Computed values

Q: What does DFT (PBEsol) give for CsBrF6 [R-3]?
A: The a is 7.928 Å, the c-axis length is 7.976 Å, the ρ$_{calc}$ is 3.750 g cm⁻³ and the mean nearest-neighbor separation is 2.039 Å.
Measurements on CsBrF6 (R-3) find a = 7.799, c = 7.963 Å (diffraction).

Q: What does DFT (PBEsol) give for SnSSe [R3m, no. 160] (+1.6% [1-100] uniaxial strain)?
A: The a is 7.582 Å, the c-axis length is 18.27 Å, the ρ$_{calc}$ is 5.086 g cm⁻³, the mean nearest-neighbor separation is 2.621 Å, the smallest first-neighbour distance of tin is 2.572 Å and the longest Sn–neighbour distance in the first coordination sphere is 2.716 Å.

Q: What does DFT (PBEsol) give for AlB2-type HfB$_2$?
A: The a is 3.126 Å, the c-axis length is 3.449 Å, the ρ$_{calc}$ is 11.38 g cm⁻³, the mean nearest-neighbor separation is 2.035 Å and the mean Hf–neighbor distance (12 nearest neighbors) is 2.496 Å.
In experiments on it, a = 3.142, c = 3.476 Å (hexagonal) and the density is 11.1 g/cm³.

Q: What does DFT (PBEsol) give for Nb3Sn [Pm-3m]?
A: The a is 4.172 Å, the ρ$_{calc}$ is 9.086 g cm⁻³, the mean nearest-neighbor separation is 2.950 Å, the smallest first-neighbour distance of tin is 2.950 Å and the longest Sn–neighbour distance in the first coordination sphere is 2.950 Å.
In experiments on Nb3Sn (Pm-3n), the density is 8.92 g/cm³.

Q: What does DFT (PBEsol) give for AlBP$_2$ [P-4m2, no. 115] (under 5 GPa pressure)?
A: The a is 3.420 Å, the c-axis length is 5.170 Å, the ρ$_{calc}$ is 2.739 g cm⁻³, the mean nearest-neighbor separation is 2.083 Å, the smallest first-neighbour distance of boron is 2.014 Å and the longest B–neighbour distance in the first coordination sphere is 2.014 Å.

Q: What does DFT (r2SCAN) give for TiH [Fm-3m, no. 225]?
A: The a is 4.179 Å.

Task: estimate the DFT (PBEsol) result for rock-salt LiCl [Fm-3m, no. 225].
Answer: a 5.063 Å, ρ$_{calc}$ 2.169 g cm⁻³, mean nearest-neighbor separation 2.532 Å and mean Cl–neighbor distance (6 nearest neighbors) 2.532 Å
Experiment gives LiCl (Fm-3m) a = 5.13 Å (rock-salt (B1), 298 K) and a density of 2.07 g/cm³ (cubic, 298 K).

Task: estimate the DFT (r2SCAN) result for ordered Si$_{0.5}$Ge$_{0.5}$ [Pmma, no. 51].
Answer: a 3.922 Å, b-axis length 3.927 Å, c-axis length 5.541 Å, ρ$_{calc}$ 3.920 g cm⁻³ and mean nearest-neighbor separation 2.385 Å

Task: estimate the DFT (PBEsol) result for N-site S (S$_\text{N}$) (next to 1 Al, 1 Ga and 4 Sc) in ScGaAlN$_3$ [I4mm, no. 107] (16.7% S-doped, under -2% (001) epitaxial strain).
Answer: a 2.987 Å, c-axis length 15.23 Å, average nearest-neighbor distance at the 6-coordinate dopant site 2.457 Å and ΔV$_{atom}$/V$_{atom}$ 18.53 %

Q: What does DFT (r2SCAN) give for Cs$_2$AgSbCl$_6$ double perovskite [Fm-3m, no. 225] (under 2 GPa pressure)?
A: The a is 10.49 Å, the ρ$_{calc}$ is 4.073 g cm⁻³, the mean nearest-neighbor separation is 2.837 Å, the smallest first-neighbour distance of antimony is 2.618 Å, the longest Sb–neighbour distance in the first coordination sphere is 2.618 Å and the ΔV/V is -5.585 %.
Measurements on Cs2AgSbCl6 (Fm-3m) at ambient pressure find a = 10.701 Å (powder X-ray diffraction).

Task: estimate the DFT (PBEsol) result for Al-site Cd (Cd$_\text{Al}$) in ordered Ga$_{0.5}$Al$_{0.5}$Sb$_{0.25}$As$_{0.75}$ [Fmm2, no. 42] (substitution level 1/8).
Answer: a 8.169 Å, b-axis length 8.228 Å, c-axis length 11.65 Å, average nearest-neighbor distance at the 4-coordinate dopant site 2.623 Å and ΔV$_{atom}$/V$_{atom}$ 0.925 %

Q: What does DFT (PBE) give for As-site Sn (Sn$_\text{As}$) (next to 6 Sb) in LaSb$_2$As$_3$ [Amm2, no. 38] (doped with 16.7% tin, biaxially strained by +1.5% in the ordered crystal's own (10-10) plane)?
A: The a is 10.87 Å, the b-axis length is 4.231 Å, the c-axis length is 7.232 Å, the average nearest-neighbor distance at the 6-coordinate dopant site is 3.060 Å and the ΔV$_{atom}$/V$_{atom}$ is 1.727 %.

Task: estimate the DFT (PBEsol) result for Na$_2$O [Fm-3m, no. 225] (under 15 GPa pressure).
Answer: a 5.185 Å, ρ$_{calc}$ 2.954 g cm⁻³, mean nearest-neighbor separation 2.245 Å, smallest first-neighbour distance of sodium 2.245 Å, longest Na–neighbour distance in the first coordination sphere 2.245 Å and ΔV/V -18.03 %
Experiment gives Na2O (Fm-3m) at ambient pressure a = 5.55 Å (295 K) and a density of 2.36 g/cm³.

Q: What does DFT (PBEsol) give for frankdicksonite (BaF$_2$) (under 2.5 GPa pressure)?
A: The a is 6.088 Å, the ρ$_{calc}$ is 5.162 g cm⁻³, the mean nearest-neighbor separation is 2.636 Å, the smallest first-neighbour distance of barium is 2.636 Å, the longest Ba–neighbour distance in the first coordination sphere is 2.636 Å and the ΔV/V is -3.653 %.
In experiments on BaF2 (Fm-3m) at ambient pressure, a = 6.2 Å (298 K). In experiments on BaF2 (fluorite, Fm-3m) at ambient pressure, the density is 4.83 g/cm³.

Q: What does DFT (r2SCAN) give for cristobalite-type BPO4 [I-4]?
A: The a is 4.355 Å, the c-axis length is 6.661 Å, the ρ$_{calc}$ is 2.781 g cm⁻³, the mean nearest-neighbor separation is 1.474 Å and the smallest first-neighbour distance of oxygen is 1.464 Å.
Measurements on it find a = 4.33 Å (powder, X-ray diffraction) and a density of 2.804 g/cm³ (tetragonal, X-ray density, grown by chemical transport).

Q: What does DFT (r2SCAN) give for a freestanding sheet of SnPt$_2$S$_6$?
A: The a is 3.584 Å, the b-axis length is 18.53 Å, the mean nearest-neighbor separation is 2.408 Å and the vertical distance between the top and bottom atoms is 2.813 Å.